First-principles data

Calculations on CaAgSn (P-6m2, no. 187) with r²SCAN yield a V/N of 25 Å3/atom.
With r²SCAN, we obtain for Hf2Ti5In5 (C2/m, no. 12) a V/N of 20 Å3/atom.
With r2SCAN+rVV10, we obtain for antifluorite sodium selenide a V/N of 26 Å3/atom. When Na2Se (Fm-3m) is measured, the volume is 26.31 Å³/atom (diffraction).
Calculations on discandium carbide (P-3m1, no. 164) (-1.5% (0001) biaxial strain) with CHGNet 0.3.0 (machine-learned potential) yield a V/N of 18 Å3/atom.
With r²SCAN, we obtain for SrTa2Ir2 (I4/mmm, no. 139) a V/N of 21 Å3/atom.
With r²SCAN, we obtain for YNi4Sn (F-43m, no. 216) a V/N of 14 Å3/atom.
With r2SCAN+rVV10, we obtain for Y6ZnTe3S2 (C2/m, no. 12) a V/N of 26 Å3/atom.
With SCAN+rVV10, we obtain for CaZnSn (P4/nmm, no. 129) a V/N of 24 Å3/atom. Experimentally, CaZnSn (P63mc) has a volume of 23.86 Å³/atom (diffraction).